Computed values

r2SCAN with HSE06 band edges predicts that Yb/CdTe (110) (remark: this method failed a lab check: a barrier's change between two contacts on one III–V crystal; this method failed a lab check: a barrier's change between two nitrides or other such compounds on Si or Ge) has an electron injection barrier of -0.21 eV and a hole injection barrier of 1.46 eV.

r2SCAN+rVV10 predicts that rhombohedral Br9Cs3Tb2 (space group #167) has a calculated density of 4.71 g/cc and an energy relative to the most stable decomposition products of -10 meV atom⁻¹.

GGA-PBEsol predicts that hexagonal La2O3 (space group P-3m1) (+2% biaxial strain in the (11-20) plane) has a volume per atom of 16.3 Å^3/atom. In the lab, unstrained La2O3 (Ia-3) shows a volume of 18.62 Å³/atom (diffraction).

PET-OMAD-S (machine-learned potential) predicts that tetragonal CuGaO2 (space group #122) has a volume per atom of 11.6 Å^3/atom. When CuGaO2 (R-3m) is measured, the volume is 11.32 Å³/atom (diffraction).